## CH7O4N7 (Pc, 38 atoms per cell, 293 K, diffraction)
Measured results
conventional cell volume: 364.5 Å³

## BaTiO3 (Pm-3m, 5 atoms per cell, diffraction)
Measured results
conventional cell volume: 64.28 Å³

## BaSm2Te4 (Pnma, 28 atoms per cell, diffraction)
Measured results
conventional cell volume: 1010 Å³

## CeCo2Si2 (I4/mmm, Z = 2, diffraction)
Measured results
conventional cell volume: 153.4 Å³

## SrCo2V2O8 (I41cd, 104 atoms per cell, single crystal, single-crystal X-ray diffraction)
Measured results
conventional cell volume: 1268 Å³

## CuH8C5BrNO2F2 (P21/m, 40 atoms per cell, 89 K, diffraction)
Measured results
conventional cell volume: 430.3 Å³

## RbTiPO5 (Pna21, Z = 8, diffraction)
Measured results
conventional cell volume: 896.3 Å³

## CsCO2N5 (C2/c, 72 atoms per cell, 100 K, diffraction)
Measured results
conventional cell volume: 1099 Å³

## H9C5NO2 (P212121, 68 atoms per cell, 293 K, diffraction)
Measured results
conventional cell volume: 602.1 Å³

## Na15Pb4 (D8_6, I-43d, 76 atoms per cell)
Measured results
conventional cell volume: 2347 Å³

## SrLi2Nb2O7 (I4/mmm, Z = 2, diffraction)
Measured results
conventional cell volume: 282.2 Å³

## NaHF2 (CsCl2I type, R-3m, hexagonal axes, 12 atoms per cell, 298 K)
Measured results
conventional cell volume: 143.3 Å³

## Er2CrS4 (Pca21, Z = 8, 293 K, diffraction)
Measured results
conventional cell volume: 1166 Å³

## Cs2TeBr6 (Fm-3m, Z = 4, powder, synchrotron X-ray diffraction)
Measured results
conventional cell volume: 1284 Å³

## Cs2PdCl4 (tetragonal, P4/mmm, Z = 1, X-ray diffraction)
Measured results
conventional cell volume: 263.7 Å³

## SmCo9Si4 (I4/mcm, 56 atoms per cell, polycrystal, 295 K, powder X-ray diffraction)
Measured results
conventional cell volume: 695.7 Å³

## K2PdCl4 (P4/mmm, Z = 1, diffraction)
Measured results
conventional cell volume: 201.4 Å³

## Li3Bi (DO_3, Fm-3m, 16 atoms per cell)
Measured results
conventional cell volume: 302.1 Å³

## CoCu2Sn (Cu2AlMn type (L21), Fm-3m, Z = 4)
Measured results
conventional cell volume: 213.8 Å³

## NbGe2 (C40, P6222, 9 atoms per cell)
Measured results
conventional cell volume: 146.1 Å³

## MnRh2Pb (Fm-3m, 16 atoms per cell, diffraction)
Measured results
conventional cell volume: 246.6 Å³

## YPO4 (I41/amd, Z = 4, diffraction)
Measured results
conventional cell volume: 285 Å³

## CsLuNb6Cl18 (P-31c, Z = 2, diffraction)
Measured results
conventional cell volume: 1255 Å³

## Sn (alpha, Fd-3m, 8 atoms per cell)
Measured results
conventional cell volume: 273.3 Å³

## CePt3B (tetragonal CePt3B type, P4mm, Z = 1)
Measured results
conventional cell volume: 81.32 Å³

## TbCd2 (P6/mmm, Z = 1, diffraction)
Measured results
conventional cell volume: 71.88 Å³

## PBr2N (P42/n, Z = 8, diffraction)
Measured results
conventional cell volume: 774.5 Å³

## CeRhIn5 (tetragonal HoCoGa5 type, P4/mmm, Z = 1, single crystal, powder x-ray diffraction)
Measured results
conventional cell volume: 163.2 Å³

## Ca (ccp, Fm-3m, 4 atoms per cell, 298 K, average of several determinations)
Measured results
conventional cell volume: 174.5 Å³

## GdRu2 (MgZn2 type (C14), P63/mmc, Z = 4)
Measured results
conventional cell volume: 214.6 Å³

## YbMnO3 (hexagonal, LuMnO3 type, P63cm, Z = 6, 298 K, cooled from 1100 °C, X-ray diffraction)
Measured results
conventional cell volume: 362.8 Å³

## SnPH4C5NO3 (P21/c, 60 atoms per cell, 110 K, diffraction)
Measured results
conventional cell volume: 745.9 Å³